Simulation summary

Within GW (G₀W₀@PBE), Cd3STe2 (P3m1, no. 156) is found to have a computed Eg^dir of 0.769 eV.
Within HSE06@PBE, LiBeP (P4/nmm) is found to have a computed Eg^dir of 2.310 eV.
When BN (hexagonal (layered), P63/mmc) is measured, the smallest direct gap is 6.42 eV (film, 300 K, photocurrent excitation spectroscopy). Within HSE06@PBE, BN (P-6m2) (-3% biaxial strain in the (0001) plane, other dimensions held) is found to have a computed Eg^dir of 6.095 eV.
Within HSE06, PbBaPBr (Pmm2, no. 25) is found to have a computed Eg^dir of 1.633 eV.